Rb2MgH4 [I4/mmm] by DFT (PBEsol) -> lattice constant a 4.112 angstrom, cell length c 13.99 angstrom, calculated density 2.797 g/cc, average nearest-neighbour interatomic distance 2.261 angstrom
Au3Pt2Y [Imm2] by hybrid DFT (HSE06) -> calculated E_gap 0.00 eV
ordered Ga0.5Al0.5P0.75Sb0.25 [C2] by PET-OMat-S (machine-learned potential) -> minimum optical phonon frequency ω_min at the Γ point (imaginary modes negative) 88.23 1/cm
CdAs2 (cadmium diarsenide) [Pna21] by DFT (PBEsol) -> volume per atom 27.0 A^3/atom
Sr2InTaO6 [C2/m], electrons by r2SCAN+SOC -> thermopower at room temperature for a doping level of 1e+18 cm⁻³ -442 μV/K, thermopower at room temperature for a doping level of 1e+19 cm⁻³ -249 μV/K, thermopower at room temperature for a doping level of 1e+20 cm⁻³ -91 μV/K, thermopower at room temperature for a doping level of 1e+21 cm⁻³ -60 μV/K
TbNaSi2O6 [P-1] by DFT (r2SCAN) (remark: 4f moments left out) -> net magnetic moment μ 0.00 μB/atom
In3AsSb2 [P3m1], on the lattice of In3PSb2 by DFT (PBEsol) -> minimum optical phonon frequency ω_min at the Γ point (imaginary modes negative) 27.60 1/cm
Mn5Al2B2 [Cmce] by DFT (r2SCAN) -> calculated E_gap 0.00 eV
rutile tin dioxide, defect pair of an antimony atom occupying a tin lattice site and a missing tin atom by PBE0 (remark: the host may rearrange around Sb_Sn–v_Sn(0); Sb_Sn–v_Sn can rearrange into a lower defect; the host may rearrange around v_Sn(-1); v_Sn can rearrange into a lower defect) -> pair binding energy for Sb_Sn^{•} + v_Sn′ ⇌ (Sb_Sn-v_Sn)^{×} (positive = bound) 1.12 eV
La4Sb2O [P21/m], 121Sb Mössbauer spectrum by r2SCAN+rVV10 -> mean IS (vs. InSb) 1.31 mm/s
Al2Co9V [P4/mmm] by DFT (r2SCAN) -> volume per atom 11.3 A^3/atom
GaLiSi2O6 clinopyroxene [C2/c], interstitial hydrogen atom, under the most favorable growth conditions for the defect by r2SCAN with HSE06 band edges (remark: The perfect crystal gains by a distortion that a defect or a carrier set off in another calculation, so it is probably unstable at 0 K, and these numbers are for the undistorted form) -> defect formation enthalpy with the Fermi energy at midgap 0.89 eV
Sc2Ir4GaAl [P4/mmm] by DFT (r2SCAN) -> shear modulus μ 111 GPa, Young's modulus E 285 GPa, Poisson's ratio σ 0.28, calculated density 13.3 g/cc, bulk modulus 212 GPa, universal anisotropy factor AU 0.03
SrTaO2N (strontium tantalum oxynitride) [Ama2] by hybrid DFT (HSE06) -> calculated E_gap 2.13 eV [observed: SrTaO2N (I4/mcm): band gap = 2.1 eV]
UNa2RbBr6 [R3] by r2SCAN+U -> U-projected spin moment magnitude from a calculation with spin-orbit coupling 2.69 Bohr magnetons, total spin magnetic moment with spin-orbit coupling 2.90 μB per formula unit
Pt3In8Ga [Pm-3m], (111) surface, 3.7 Å film by hybrid DFT (HSE06) (remark: doubtful: it includes the strain energy of another functional's geometry) -> specific surface energy 0.72 J/m^2
AlB2-type scandium diboride, (0001) biaxial strain, ε = -0.8% by PET-OMat-S (machine-learned potential) -> strain-induced change in total energy 2.197 meV/atom, ⟨σ∥⟩ (tension positive) -4.303 GPa
Hf4LaSe8 [R-3m] by r2SCAN+rVV10 -> volume per atom 26.1 A^3/atom
AlGaO3 [R3c] by evGW0 -> calculated E_gap 7.18 eV [observed: AlGaO3 (alloy, R-3c): band gap = 6.45 eV (film, XPS energy-loss onset)]
Ti8CN2 [C2/m] by DFT (r2SCAN) -> g(EF) 0.70 per eV per atom
orthorhombic silicon diselenide [Ibam], (010) facet, Se termination above Si by r2SCAN+rVV10 -> specific surface energy 0.13 J/m^2
C15 Fe2Sc, (110) facet, half a layer of Fe termination above ScFe by DFT (r2SCAN) -> electron work function 3.69 eV
spinel Sc2CdSe4, nitrogen atom occupying a selenium lattice site, under the most favorable growth conditions for the defect by r2SCAN+rVV10 with HSE06 band edges -> formation energy (charge +1, Fermi level at VBM) 3.23 eV, formation energy (charge 0, Fermi level at VBM) 2.45 eV, formation energy (charge -1, Fermi level at VBM) 2.50 eV
Sr3MoO6 [C2/m], at 20 GPa by mBEEF -> median optical transition energy 8.698 eV
alpha-GeTe [R3m] by PET-OMAD-S (machine-learned potential) -> C44 40.23 GPa, Poisson's ratio from the Hill-averaged bulk and shear moduli 0.227, longitudinal acoustic velocity (polycrystalline average) 3.440 km s⁻¹, isotropic aggregate VS 2.045 km s⁻¹, Debye temperature (elastic) 227.3 K [observed: Poisson's ratio = 0.25 (rhombohedral, ceramic, 300 K, derived from ultrasonic sound velocities), longitudinal speed of sound = 3.3 km/s (polycrystal, resonant ultrasound spectroscopy), transverse speed of sound = 1.8 km/s (polycrystal, resonant ultrasound spectroscopy), Debye temperature = 205 K (trigonal, distorted NaCl, calorimetric, three-dimensional Debye fit, 50 K to room temperature)]
RuMoCN [Amm2] by BEEF-vdW (remark: doubtful: the average over energy may be far from the value at the Fermi level itself, and can even change the other way) -> electronic density of states near the Fermi level (within about 0.2 eV) 0.490 states/eV per atom
Eu2PBr [R-3m] by r2SCAN+rVV10 -> average Bader charge of Eu 1.39 e, average Bader charge of P -1.90 e, average Bader charge of Br -0.87 e
HoOF [R-3m] by DFT (r2SCAN) -> B/G 2.11, longitudinal speed of sound 5.44 km s⁻¹, shear-wave speed cs 2.93 km s⁻¹, vm 3.27 km s⁻¹, Debye temperature θD 417 K, minimum phonon thermal conductivity 1.2 W m⁻¹ K⁻¹
CsNS2O4F2 [P21/c] by DFT (r2SCAN) -> energy separation between the two highest valence bands 0.00 eV
SrFeAs2O8 [C2/m] by r2SCAN+U -> average QTAIM atomic volume of Sr 17.7 Å³, average QTAIM atomic volume of Fe 6.8 Å³, average QTAIM atomic volume of As 7.8 Å³, average QTAIM atomic volume of O 14.9 Å³
delafossite ScAgO2 by DFT (PBEsol) -> C13 90.93 GPa, C33 356.3 GPa, C44 12.35 GPa, Poisson's ratio from the Hill-averaged bulk and shear moduli 0.369
CaSb4Te7 [P-3m1] by r2SCAN+rVV10 -> Ca-projected ⟨ωph⟩ 165 1/cm, Sb-projected ⟨ωph⟩ 90 1/cm, Te-projected ⟨ωph⟩ 90 1/cm